Computed values

DFT (PBEsol) predicts that NaTl2Bi [Fm-3m] has a density of 9.16 g/cm³ and a states at Fermi level of 0.10 per eV per atom.
DFT (PBEsol) gives LaOCl [P4/nmm] (at 1.5 GPa) a lowest optical phonon at the zone centre (negative if imaginary) of 121.9 cm⁻¹, a mean lattice thermal conductivity at 300 K of 6.348 W/(m K), a lattice thermal conductivity across the c axis at 300 K of 8.130 W/(m K), a lattice thermal conductivity along the c axis at 300 K of 2.782 W/(m K) and a mean lattice thermal conductivity at 300 K with a single isotope of each element of 6.423 W/(m K).
GW (G0W0 from PBE) predicts that cubic diamond (C) (pressure: 12 GPa) has a calculated band gap of 5.6 eV. Experiment gives C (diamond, Fd-3m) at ambient pressure a band gap of 5.5 eV.
r2SCAN, static, by perturbation theory gives Cs2ZnSiS4 [C2] a powder's static d of 1.47 pm/V and a largest static d for like polarisations of 2.43 pm/V.
hybrid DFT (HSE06) predicts that Rb3Ag3Bi2 [R-3m] has a calculated band gap of 1.5 eV.
strained cells' levels (r2SCAN, without spin-orbit coupling) gives BaPbTi2O6 [P4mm] (temperature: 300, bands: hse06, carriers: holes, doping: 19) a holes' deformation potential of 0.9 eV.
DFT (r2SCAN) gives Bi2Si2O7 [C2] a density of 5.64 g/cm³ and a cohesive energy of 5.25 eV/atom.
DFT (PBE) predicts that ordered Si0.125Ge0.875 [Cm] (-2% (010) biaxial strain) has a density of states within about 0.2 eV of the Fermi level of 0.027 states/eV per atom, an energy relative to the unstrained cell of 9.194 meV/atom and a mean in-plane stress, positive in tension of -3.217 GPa.